Simulation summary

| Compound | Space group | Case | lab value | Theory | Remark | Result |
|---|---|---|---|---|---|---|
| Ti2MnNiPt2Al2 | P-4m2, tetragonal | - | - | r²SCAN | - | average Bader volume of Ti 9.1 Å^3; average Bader volume of Mn 14.6 Å^3; average Bader volume of Ni 14.8 Å^3; average Bader volume of Pt 25.2 Å^3; average Bader volume of Al 6.1 Å^3 |
| Mg10Zn3In3 | P-62m, hexagonal | - | - | r²SCAN | - | NN Mg–Mg separation 2.78 Å; minimum magnesium–indium bond distance d_min 2.88 Å; minimum magnesium–zinc bond distance d_min 2.89 Å |
| Ca2CoRh2 | Immm, orthorhombic | - | - | r²SCAN | - | ρλ figure of merit along the worst transport axis 109 ×10⁻¹⁶ Ω m² |
| SrAl2Sb2 | R-3m, rhombohedral | - | - | HSE06 with spin–orbit coupling | - | undoped Seebeck coefficient at room temperature in the density-of-states scattering model 464 μV/K; undoped Seebeck coefficient at 600 K in the density-of-states scattering model 243 μV/K; undoped Seebeck coefficient at 900 K in the density-of-states scattering model 169 μV/K |
| Li2Tl2USe4 | C2/m, monoclinic | - | - | r2SCAN+rVV10 shifted to the HSE06 gap | - | refractive index at 589 nm in a direction 3° from the a axis 2.56; n (λ = 589 nm, E nearly ⊥ ab) 2.64; index of refraction along b at a wavelength of 589 nm 2.68 |
| Ba2Au3In4Bi | P-4m2, tetragonal | - | - | r²SCAN | - | unscreened plasma frequency 3.26 eV; root-mean-square Fermi velocity 5.44 ×10⁵ m/s; product of resistivity and mean free path 26.9 ×10⁻¹⁶ Ω m²; lowest plasma frequency ω_p 1.82 eV; highest plasma frequency ω_p in any direction 3.78 eV; ρ × λ (best axis) 20.5 ×10⁻¹⁶ Ω m² |
| SrPtPb3 | I4mm, tetragonal | under 5 GPa | - | r²SCAN | - | min. optical phonon freq. at Γ (imag. as negative) 28.72 cm^-1 |
| antifluorite Li2Te | Fm-3m | - | a = 6.5 Å (fluorite, X-ray diffraction) | LDA | - | lattice parameter along the a axis 6.344 Å |
| RhAg2Zn5 | I4/mmm, tetragonal | - | - | r²SCAN | - | DOS(E_F) 0.27 per eV per atom |
| Sc4AuS2 | Cmcm, orthorhombic | - | - | r²SCAN | - | minimum scandium–sulfur bond distance d_min 2.54 Å; minimum scandium–gold bond distance d_min 2.78 Å |
| V3Zn6Al2Ga | C2/m | -2.25% biaxial strain in the (001) plane | - | r²SCAN | - | lattice parameter along the a axis 9.180 Å; length of lattice vector b 5.205 Å; cell parameter along the c axis 6.664 Å; ρ_calc 6.977 g/cm³; mean nearest-neighbour (NN) spacing 2.599 Å; smallest first-neighbour distance of aluminum 2.602 Å |
| NaCa3Mn8Si8(001) surface | P4/mmm, tetragonal | - | - | PBEsol | - | work function φ 2.49 eV |
| TaPt3 on β-Ga2O3(100) | - | - | - | r2SCAN with HSE06 band edges | this method failed its lab check | electron barrier height 0.94 eV; hole barrier height 3.25 eV |
| SrFePoO6 | C2, monoclinic | - | - | r2SCAN+U shifted to the HSE06 gap | - | long-wavelength index of refraction 2.21; ε_inf 4.88; RI at 589 nm 2.52; optical birefringence (λ → ∞) 0.364; Δn at 589 nm 0.600; direct absorption onset at α = 1 μm⁻¹ 1.98 eV |
| PbCl2 | Fm-3m, cubic | neutral Pb_i center, supercell size: 24 atoms, chemical potential limit: Pb-rich | - | rVV10 | - | energy of formation 2.29 eV |
| Ba3BiZr2O9 | P-3m1, trigonal | - | - | r²SCAN | - | Zr quadrupolar coupling constant C_Q (absolute value) 1.97 MHz; highest NQR transition frequency for Zr 0.590 MHz |
| VCoNiPt | Pmmm, orthorhombic | - | - | r²SCAN | - | compression modulus 208 GPa |
| Cs5AmO6 | C2/m, monoclinic | - | - | r²SCAN | - | m_e* at 3° from [101] 8.2 m₀; electron m* (∥ b) 17 m₀; effective electron mass m*_e (∥ [10−1]) 20 m₀ |
| EuF3 | Pnma, orthorhombic | - | a = 6.616, b = 7.013, c = 4.392 Å (diffraction, on the paper's own axes) | rev-vdW-DF2 | - | lattice parameter along the a axis 6.653 Å; length of lattice vector b 7.048 Å; cell parameter along the c axis 4.388 Å |
| beta-Mg2V2O7 | - | V 2p level, reference: vanadium, in space group 229 | - | r²SCAN | - | core-level binding energy referenced to the VBM 514.52 eV; core-level shift 2.42 eV; initial-state shift 0.34 eV; final-state contribution to the core-level shift 2.08 eV |
| Ag3Zn4F12 | Im-3, cubic | - | - | r²SCAN | - | magnetization 0.048 T; degree of spin polarisation at the Fermi energy -100 % |
| ZrWMn | Imma | - | - | r²SCAN | metallic, and in good metals electrons carry most of the heat | Pugh's ratio B/G 2.14; speed of sound (longitudinal) 5.05 km/s; shear wave velocity 2.71 km/s; average acoustic velocity 3.02 km/s; Debye temperature θ_D 351 K; minimum phonon thermal conductivity 0.88 W/m·K |
| Eu2W3O12 | C2/c | (010) surface, ending in 4 O over 2 O, from the bulk band edges | - | HSE06 | - | surface electron affinity (EA) 5.53 eV |
| SrCa5Se6(010) surface | C2/m, monoclinic | d_slab = 12.6 Å | - | HSE06 | - | valence band maximum below the vacuum level 4.97 eV |